Cu2CdSnSeS3 in Cm
functional: r2SCAN+rVV10
atomic volume: 22 Å³ per atom

C10H9ClN2O4 in Pc
functional: r2SCAN+rVV10
atomic volume: 10 Å³ per atom

K2Na2OSe in P4mm
functional: LAK
atomic volume: 22 Å³ per atom

Ga2Se3 in P6_1, +0.5% (10-10) biaxial strain
functional: PET-OMat-S (machine-learned potential)
atomic volume: 27 Å³ per atom
experiment: unstrained Ga2Se3 (Cc): volume = 24.56 Å³/atom (diffraction)

TlVBr6 in F-43m
functional: rSCAN
atomic volume: 33 Å³ per atom

NiBTe3 in P-3
functional: r2SCAN+rVV10
atomic volume: 22 Å³ per atom

Cs2CaCl2I2 in I4/mmm, uniaxial strain ε = +3% along [100]
functional: MACE-MPA-0 (machine-learned potential)
atomic volume: 43 Å³ per atom

TiNbNi2Cd2 in P-3m1
functional: PBEsol
atomic volume: 15 Å³ per atom

MgHf2Ni4Al in P-3m1
functional: PBEsol
atomic volume: 14 Å³ per atom

FeCo2Ge2 in Pmma
functional: r2SCAN
atomic volume: 13 Å³ per atom

Ca3RhC4 in C2/m
functional: r2SCAN
atomic volume: 16 Å³ per atom

HfWSe2Te2 in P3m1, at 1.5 GPa
functional: rev-vdW-DF2
atomic volume: 24 Å³ per atom

Tl3Bi3PaTe8 in R-3m
functional: r2SCAN+rVV10
atomic volume: 37 Å³ per atom

Be4TeS3 in Pmc21
functional: HSE06
atomic volume: 16 Å³ per atom

AgHg2InTe4 in I-42m
functional: r2SCANh
atomic volume: 35 Å³ per atom

SrCa2P2 in P-3m1
functional: r2SCAN
atomic volume: 29 Å³ per atom

Ga3AlP4 in R3m
functional: GFN1-xTB (tight binding)
atomic volume: 22 Å³ per atom

Ag3PoF in Pm-3m
functional: PET-MAD-S 1.6 (machine-learned potential)
atomic volume: 21 Å³ per atom

Hf3Br2Cl4 in P3m1
functional: BEEF-vdW
atomic volume: 24 Å³ per atom

Hf2Ti3Cu2 in R3m
functional: r2SCAN
atomic volume: 17 Å³ per atom

RuB in P-6m2
functional: PBEsol
atomic volume: 10 Å³ per atom

Sr2Co4CuSb3 in P-4m2
functional: SevenNet-l3i5 (machine-learned potential)
atomic volume: 20 Å³ per atom

CaAg2Te2 in P-3m1
functional: r2SCAN+rVV10
atomic volume: 27 Å³ per atom

La2Ni4IrGe3 in P-4m2
functional: r2SCAN
atomic volume: 17 Å³ per atom

Ca2YZn3 in Cmmm
functional: r2SCAN
atomic volume: 24 Å³ per atom

Nd2Te3 in Pnma
functional: rVV10
atomic volume: 34 Å³ per atom
experiment: volume = 31.72 Å³/atom (153 K, diffraction)

C4H8Cl2CoO2 in C2/c
functional: r2SCAN+rVV10
atomic volume: 10 Å³ per atom
experiment: volume = 10.65 Å³/atom (293 K, diffraction)

scheelite-type CaMoO4, at 2 GPa
functional: HSE06
atomic volume: 13 Å³ per atom
experiment: CaMoO4 (I41/a) at ambient pressure: volume = 12.98 Å³/atom (diffraction)

CdHgTe2 in P3m1, 2 + 2 superlattice
functional: PET-OMat-S+D3(BJ) (machine-learned potential)
atomic volume: 35 Å³ per atom

MgCu6Zn5 in Cmmm
functional: r2SCAN
atomic volume: 13 Å³ per atom

CaAg3Ga in I4mm
functional: r2SCAN
atomic volume: 21 Å³ per atom

VCr5 in Cmmm
functional: PBEsol
atomic volume: 11 Å³ per atom